Computed values

tristrontium aluminate (Sr₃Al₂O₆) (No. 139), site: Sr1 by an estimate of Ce³⁺'s light (r2SCAN+U ΔSCF and a learned potential's force constants, scaled to measurement) -> estimated Ce³⁺ 5d–4f photoluminescence (PL) energy 1.63 eV
NaAcSe₂ (No. 166) by an estimate of Ce³⁺'s light (PBEsol ΔSCF and a learned potential's force constants, scaled to measurement) -> estimated Ce³⁺ 5d–4f photoluminescence (PL) energy 2.82 eV